Simulation summary

orthorhombic TaTi [No. 59]; r2SCAN; volume per atom 18 A^3/atom
orthorhombic BaMgS2 [No. 63]; PBEsol; volume per atom 25 A^3/atom
TiFePd6 [P4/mmm]; r2SCAN; volume per atom 15 A^3/atom
cubic C2N4Si [No. 224], +2% isotropic strain within the (001) plane; WC; volume per atom 22 A^3/atom
TiIr2Ga [Fm-3m]; HSE06; volume per atom 14 A^3/atom
orthorhombic Ag3PS4 [No. 31]; r²SCAN+rVV10; volume per atom 21 A^3/atom [observed: volume 21.32 Å³/atom (diffraction)]
hexagonal GdPdSn [No. 189]; HSE06; volume per atom 22 A^3/atom [observed: GdPdSn (Pnma): volume 22.08 Å³/atom (diffraction)]
Y2Mn12P7 [P-6]; r2SCAN; volume per atom 14 A^3/atom
triclinic Li3NpS6Ti2 [No. 2]; r2SCAN; volume per atom 18 A^3/atom
cubic MgPt2Y [No. 225]; PET-MAD-S 1.6 (machine-learned potential); volume per atom 19 A^3/atom
triclinic C9H6Br2Cl2N4O2 [No. 2]; r²SCAN+rVV10; volume per atom 12 A^3/atom
La5InS4 [I4/m]; r²SCAN+rVV10; volume per atom 27 A^3/atom
hexagonal NiO3Sr, uniaxial strain ∥ [1-100]: -1.5%; r2SCAN; volume per atom 12 A^3/atom
orthorhombic In6Rh4Sc3Zr3 [No. 38], under an applied pressure of 4 GPa; PBEsol; volume per atom 19 A^3/atom
hexagonal AgRhS2 [No. 194]; r2SCAN; volume per atom 19 A^3/atom
tetragonal AgNa2NbSe4 [No. 121]; r2SCAN; volume per atom 24 A^3/atom